Simulation summary

When tetragonal ScRu2Ga (space group P4/mmm, No. 123) is calculated with r2SCAN meta-GGA, the energy above hull is 0.0 meV/atom, the cohesive energy is 5.38 eV/atom, the states at Fermi level is 0.78 per eV per atom, the unenhanced Sommerfeld coefficient is 7.36 mJ/(mol K²) and the density is 8.92 g/cm³.
We ran r2SCAN+rVV10 on rhombohedral EuNb6Cl18 (space group R-3, No. 148) and found that its energy above hull is 33 meV/atom, its cohesive energy is 4.43 eV/atom, its states at Fermi level is 0.47 per eV per atom, its unenhanced Sommerfeld coefficient is 27.8 mJ/(mol K²) and its density is 3.52 g/cm³.
We ran PBEsol+DMFT on trigonal Hf3VSe7Te (space group P3m1, No. 156) and found that its electronic heat capacity coefficient γ is 33.89 mJ/(mol K²).
When La3Rh7Sn2 (space group R-3m) is calculated with r2SCAN meta-GGA, the energy above hull is 85 meV/atom, the cohesive energy is 5.36 eV/atom, the states at Fermi level is 0.99 per eV per atom, the unenhanced Sommerfeld coefficient is 28.0 mJ/(mol K²), the density is 9.81 g/cm³ and the formation energy with spin-orbit coupling is -0.661 eV/atom.
We ran r2SCAN, harmonic, at constant volume on Ag2SiO3 (space group P212121) and found that its harmonic heat capacity at 298 K by r2SCAN is 112.2 J/(mol K). In experiments on Ag2SiO3 (amorphous), the heat capacity is 30.36 cal/(mol K) (298 K).
We ran r2SCAN+rVV10 on (In2O3)0.538(GeO2)0.462 glass (remark: a learned potential made the glass) and found that its vibrational entropy at 300 K is 2.51 k_B per atom and its zero-point energy is 66.6 meV/atom.
When monoclinic Lu4Co2Sn5 (space group C2/m, No. 12) is calculated with PBEsol+DMFT, the electronic heat capacity coefficient γ is 20.72 mJ/(mol K²).
We ran r2SCAN meta-GGA on MgO and found that its volume at 300 K is 9.44 Å³/atom, its density at 300 K is 3.54 g/cm³, its static bulk modulus is 167 GPa, its bulk modulus at 0 K is 160 GPa, its bulk modulus at 300 K is 158 GPa and its heat capacity at constant pressure at 300 K is 37.6 J/(mol K). In the lab, MgO (Fm-3m) shows a volume of 9.33 Å³/atom (298 K, diffraction), a density of 3.58 g/cm³ (magnesia), a bulk modulus of 164 GPa and a heat capacity of 37.11 J/(mol K) (periclase, 298.15 K).
We ran r2SCAN+rVV10 on Ba4N2F (space group R-3m) and found that its energy above hull is 0.0 meV/atom, its cohesive energy is 4.20 eV/atom, its states at Fermi level is 0.33 per eV per atom, its unenhanced Sommerfeld coefficient is 5.39 mJ/(mol K²) and its density is 5.12 g/cm³.
When tetragonal AgAl5Te8 (space group P-42m, No. 111) is calculated with r2SCAN+rVV10, the vibrational entropy (50 K) is 98 J/(mol K), the vibrational entropy (100 K) is 224 J/(mol K), the vibrational entropy (200 K) is 410 J/(mol K), the vibrational entropy (298 K) is 536 J/(mol K), the vibrational entropy (600 K) is 771 J/(mol K) and the vibrational entropy (1000 K) is 948 J/(mol K).
We ran PBEsol+DMFT on orthorhombic Rh2Ni12CuAg (space group Cmmm, No. 65) and found that its electronic heat capacity coefficient γ is 201.4 mJ/(mol K²).
We ran r2SCAN meta-GGA on orthorhombic ordered Ba0.625Sr0.125Ca0.25 (space group Pmc2_1, No. 26) and found that its energy above hull is 0.0 meV/atom, its cohesive energy is 2.04 eV/atom, its states at Fermi level is 0.44 per eV per atom, its unenhanced Sommerfeld coefficient is 1.03 mJ/(mol K²) and its density is 3.02 g/cm³.
When Ta3MoGa2C2 (space group P3m1) is calculated with PBEsol+DMFT, the electronic heat capacity coefficient γ is 8.432 mJ/(mol K²).
When monoclinic AgScW2O8 (space group C2/c, No. 15) is calculated with r2SCAN meta-GGA, the isochoric heat capacity (50 K) is 43 J/(mol K), the isochoric heat capacity (100 K) is 101 J/(mol K), the isochoric heat capacity (200 K) is 181 J/(mol K), the isochoric heat capacity (298 K) is 226 J/(mol K), the isochoric heat capacity (600 K) is 275 J/(mol K) and the isochoric heat capacity (1000 K) is 289 J/(mol K).
We ran r2SCAN, quasi-harmonic to first order, at constant pressure, with the electrons' part, if any on cubic Sr2RuH6 (space group Fm-3m, No. 225) and found that its heat capacity at constant pressure at 300 K by r2SCAN is 116.1 J/(mol K).
We ran r2SCAN+rVV10 on monoclinic Zr2Te3 (space group C2/c, No. 15) and found that its energy above hull is 91 meV/atom, its cohesive energy is 4.88 eV/atom, its states at Fermi level is 0.55 per eV per atom, its unenhanced Sommerfeld coefficient is 6.50 mJ/(mol K²), its density is 6.68 g/cm³ and its formation energy with spin-orbit coupling is -0.980 eV/atom.